First-principles data

When Cd2PCl2 (P21/c) is measured, the volume is 23.90 Å³/atom (diffraction). We ran PBEsol on Cd2PCl2 (space group C2/m) and found that its mean atomic volume is 23.7 A^3/atom.

When Pb6S2SeTe3 (space group Pmmm) (biaxial ε∥ = -0.75%, (001) plane) is calculated with HSE06, the mean atomic volume is 31.0 A^3/atom.